We ran DFT-r2SCAN on AgCu₄Pd₁₅ in P4/mmm and found that its Pd 4d contribution to N(E_F) in states per eV per Pd atom is 1.25, its Cu 3d contribution to N(E_F) in states per eV per Cu atom is 0.15 and its Ag 4d contribution to N(E_F) in states per eV per Ag atom is 0.063. When the point defect V_{Ba} in In₂BaO₄ in P2₁/m (in the growth environment that most promotes this defect) is calculated with r2SCAN with HSE06 band edges, the defect formation energy ΔH_D,q (q = +3, E_F = E_V) is 3.48 eV, the defect formation energy ΔH_D,q (q = +1, E_F = E_V) is 3.58 eV, the defect formation energy ΔH_D,q (q = -1, E_F = E_V) is 4.84 eV and the defect formation energy ΔH_D,q (q = -2, E_F = E_V) is 5.96 eV. We ran Stillinger-Weber (force field) on Cd2Zn3Se3Te2 in R3m (-0.5% biaxial strain in the (11-20) plane) and found that its minimum optical phonon frequency ω_min at the Γ point (imaginary modes negative) is 34.45 cm^-1. When manganese tetraboride (MnB₄) in Immm is calculated with DFT-PBEsol, the largest Mn–ligand distance in the first coordination shell is 2.176 Å. We ran r2SCAN+rVV10 with HSE06 band edges on the point defect Hᵢ in BiSb₃Se₆ in P2₁/m and found that its charge-state transition level (+1/−1) referenced to the VBM is 0.56 eV and its charge-state transition level (+1/−1) under the CBM is 0.27 eV. We ran r2SCAN+rVV10 on fluorite-type platinum dialuminide in Fm3̄m and found that its atomic volume is 17.0 A^3/atom. Experiment gives PtAl2 (Fm-3m) a volume of 17.20 Å³/atom (diffraction). We ran r2SCAN+rVV10 on a film of Pm3̄m ScPt₃ (111) on R3m MoS₂ (0001) and found that its shortest nearest-neighbor distance across the interface is 2.42 Å and its dipole-induced potential shift at the interface is 0.13 eV. When Bi₂InPt₂ in P2₁/m is calculated with DFT-r2SCAN, the spectral width of the hyperbolic regime is 0.00 eV and the mean interband ε″ (800–2500 nm) is 47. When Mo₆Ta₂Ti in P3̄1m is calculated with EAM (force field), the incompressibility is 223 GPa. When Pb2Se3 in R-3m is calculated with DFT (LDA), the minimum optical phonon frequency ω_min at the Γ point (imaginary modes negative) is 45.77 cm^-1. When CuCa₂SrF₈ in P1̄ is calculated with r2SCAN+U, the local magnetic moment on Cu is 0.79 Bohr magnetons. We ran DFT-r2SCAN on Pt₅RhNi₄ in P4/mmm and found that its Bader partial charge averaged over Ni sites is 0.44 e, its Bader partial charge averaged over Rh sites is 0.20 e and its Bader partial charge averaged over Pt sites is -0.39 e. When the point defect Ni_{Zn} in BeZn₃S₄ in I4̄2m (Wyck. 2a, frac. coords. 0 0 0, most defect-favoring growth limit) is calculated with r2SCAN with HSE06 band edges, the formation energy (E_F = E_g/2) is 0.40 eV. We ran DFT-r2SCAN on PaRb₂O₄ in I4/mmm and found that its O 2p orbital occupancy per atom is 4.7 and its normalized first moment of the occupied O 2p projected density of states about E_F is -1.82 eV. When Ag₂CaGe₂ in I4/mmm (lattice parameters set to CaNi₂Ge₂ values) is calculated with DFT-PBEsol, the electronic DOS in a window of about ±0.2 eV centered on the Fermi energy is 0.239 states/eV per atom, the orientationally averaged unscreened plasma frequency is 6.065 eV, the ħω_p,ab is 5.680 eV, the bare c-axis plasma frequency ω_p,c is 6.770 eV, the product of resistivity and electron mean free path, averaged over directions is 13.45 10⁻¹⁶ Ω m² and the in-plane ρλ product is 15.28 10⁻¹⁶ Ω m². When Ba3Mg4Au4 in I-43m is calculated with DFT-r2SCAN, the wavelength of the reflectance dip is 520 nm and the R at the reflectance dip is 58 %. When the SrTiO₃/BaHf₀.₂₅Ge₀.₇₅O₃ heterojunction on NdGaO₃(001) is calculated with a dielectric-dependent hybrid + spin-orbit coupling (remark: this method failed a lab check: barrier for electrons), the electron barrier from SrTiO₃ into BaHf₀.₂₅Ge₀.₇₅O₃ is 0.096 eV. When CuYSrS₃ in Pnma is calculated with DFT-r2SCAN, the averaged Sr self-IFC is 67 N/m, the averaged Y self-IFC is 139 N/m, the averaged Cu self-IFC is 65 N/m and the averaged S self-IFC is 111 N/m. We ran r2SCAN+rVV10 on a film of P6₃/mmc Ta₄AlC₃ (0001) on F4̄3m GaSb (110) (remark: this method failed a lab check: work of separation) and found that its W_sep is 2.47 J m-2. We ran r2SCAN+rVV10 shifted to the HSE06 gap on platinum(II) sulfate (PtSO₄) in I222 and found that its photon energy hν at the 1 per micron onset of direct absorption is 3.83 eV, its calculated onset energy in excess of the band gap E_g is 0.24 eV, its photon energy hν at the 10 per micron onset of direct absorption is 4.28 eV, its α at 589 nm (direct transitions only) is 0.00 per μm and its ideal solar cell efficiency for a 0.5 μm thick absorber with direct absorption only is 0.2 %. When the eta-Co₂Mo₄C (111) surface (terminated by 3 Mo, with MoC₃ beneath) is calculated with DFT-r2SCAN, the workfunction is 4.28 eV. We ran r2SCAN+rVV10 on a film of P6₃mc BeO (112̄0) on F4̄3m SiC (110) and found that its W_sep is 1.39 J m-2, its shortest nearest-neighbor distance across the interface is 1.70 Å and its dipole-induced potential shift at the interface is -1.41 eV. When Ir₂NiTe₄ in Fd3̄m is calculated with DFT-r2SCAN, the ε_2^inter(0.5 eV) is 77, the ε_2^inter(0.75 eV) is 61, the ε_2^inter(1 eV) is 20, the ε_2^inter(1.25 eV) is 9.6, the ε_2^inter(1.5 eV) is 11 and the ε_2^inter(2 eV) is 14. We ran DFT-HSE06 on Cu2HgSnTe2S2 in Fmm2 and found that its calculated minimum direct energy gap is 0.29 eV, its calculated electronic band gap E_g with SOC included is 0.21 eV and its calculated lowest direct bandgap including spin-orbit interaction is 0.23 eV.